Computed values

Calculations on a nearest-neighbor Al_Zn–V_Ga pair in monoclinic InGaZnO₄ in P2/m (chemically ordered alloy) with HSE06 (remark: Al_Zn–v_Ga(-2) can rearrange into a lower defect; Al_Zn–v_Ga can rearrange into a lower defect; shallow levels aren't counted) yield a lowest stable charge of -2 e. Calculations on MgMo2O7 in Pa-3 with r2SCAN yield a formation energy of -2.31 eV/atom. With r2SCAN+rVV10, we obtain for monoclinic K₂UI₈ in C2/m a band centre from the valence band top (filled shells, I 5p) of -1.76 eV. Calculations on orthorhombic Sr₂ZnSbAs in Cmc2₁ with r2SCAN yield an electron effective mass of 0.56 m_e. With r2SCAN+SOC, we obtain for tetragonal CaCuAl in P4/nmm a density of states within about 0.2 eV of the Fermi level of 0.476 states/eV per atom. With HSE06, we obtain for SrNiSO6 in P312 (+1% biaxial strain in the (0001) plane, other dimensions held) (remark: doubtful) a hole mass (harmonic mean over directions) of 3.162 m_e. Calculations on monoclinic CsTlTiSe₃ in C2/m with r2SCAN+rVV10 yield a distance to the next valence band of 0.00 eV. Calculations on largely disordered Al₃Ir on an a-ZrO₂ substrate, interfacial oxygen 2 nm⁻² with r2SCAN (remark: a learned potential made the glass; this method failed its lab check) yield an effective work function of 3.524 eV. With r2SCAN+rVV10, we obtain for RuO₂(100) [P4₂/mnm] on Sr₃SnO(110) [Pm3̄m] a work of separation of 2.01 J/m², a shortest distance across of 2.31 Å and a contact potential of 3.91 eV. With HSE06, we obtain for C_O in melt-quenched amorphous O₆₆.₆₇Si₃₃.₃₃ (remark: this method missed its lab check; a learned potential made the glass; HSE06 spreads holes too much in silica) a standard deviation over sites of the vertical level above valence band (charge +2 to +1) of 0.34 eV, a standard deviation over sites of the vertical level above valence band (charge +1 to 0) of 0.36 eV, a standard deviation over sites of the vertical level above valence band (charge 0 to +1) of 0.15 eV, a standard deviation over sites of the vertical level above valence band (charge 0 to -1) of 0.13 eV, a standard deviation over sites of the vertical level above valence band (charge -1 to 0) of 1.15 eV and a standard deviation over sites of the vertical level above valence band (charge -2 to -1) of 1.09 eV. Calculations on cubic TaNiSi in F4̄3m with HSE06 yield an elastic constant C44 of 87.79 GPa, a Poisson's ratio (Hill average) of 0.321, a longitudinal speed of sound in a polycrystal of 5.620 km/s, a transverse speed of sound in a polycrystal of 2.885 km/s and an elastic Debye temperature of 391.9 K. Calculations on orthorhombic ZnBeF₄ in Cmcm with a hybrid's calculation of manganese's light (HSE06 ΔSCF on r2SCAN+U's structure, scaled to measurement) yield an energy of Mn²⁺'s emission of 2.17 eV. Calculations on S_O in α-Bi₂O₂(SeO₃) (on the 8d position, fractional coordinates 0.42, 0.15, 0.17) with r2SCAN+rVV10 with HSE06 band edges yield a transition level above valence band (0/-2) of 2.74 eV and a transition level below conduction band (0/-2) of 1.32 eV. With r2SCAN, we obtain for Cr at infinite dilution in orthorhombic Y₃Rh in Pnma (remark: it replaces Rh; with a chemical potential of -2.08 eV for the replaced atom) a heat of solution from its element of 0.67 eV. Calculations on the (100) facet of tetragonal PbSi₉O₂₀ in I4̄ with r2SCAN yield a surface energy of 1.75 J/m2. With G0W0@PBE, we obtain for CsB3O5 in P212121 (on the r2SCAN structure) a theoretical least direct gap of 8.59 eV. Experimentally, CsB3O5 (P212121) has an optical gap of 7.42 eV (absorption edge). Calculations on triclinic Cu₂MnO₅ in P1̄ with r2SCAN+U yield an elastic constant (C11) of 148 GPa, an elastic constant (C12) of 74.2 GPa, an elastic constant (C13) of 70.4 GPa, an elastic constant (C22) of 154 GPa, an elastic constant (C23) of 71.6 GPa and an elastic constant (C33) of 174 GPa. With r2SCAN+rVV10, we obtain for monoclinic BaSrSiS₄ in P2₁/m (T = 300 K) a frequency below which heat is carried in 100 nm grains (50%) of 52 cm-1 and a frequency below which heat is carried in 100 nm grains (90%) of 232 cm-1. Calculations on CoIn3 in P42/mnm with r2SCAN yield a field gradient Vzz (Co) of 1.63 ×10²¹ V/m², a field gradient's asymmetry (Co) of 0.33, a quadrupole coupling size (Co) of 16.6 MHz and a highest NQR line (Co) of 3.51 MHz. With r2SCAN+U, we obtain for triclinic ZnCoO₃ in P1̄ an electron effective mass of 3.30 m_e. With r2SCAN+rVV10 with HSE06 band edges, we obtain for SrCN₂(011̄2) [R3̄m]/XeF₂(101) [I4/mmm] a valence offset (film less substrate) of 2.68 eV and a conduction offset (film less substrate) of 3.21 eV. Calculations on CsHoCoSe3 in Cmcm (at 600 K) with r2SCAN+rVV10 yield a frequency below which heat is carried in 100 nm grains (50%) of 45 cm-1 and a frequency below which heat is carried in 100 nm grains (90%) of 107 cm-1. Calculations on monoclinic Ta₂MoS₆ in C2/m with r2SCAN+rVV10 yield a colour CIELAB (L*) of 69, a colour CIELAB (a*) of -5, a colour CIELAB (b*) of 0.00 and a colour CIELAB (C*) of 5. Calculations on the Ir(111)–YVO₄(100) (zircon structure) interface with r2SCAN+rVV10 yield a spacing of 2.04 Å.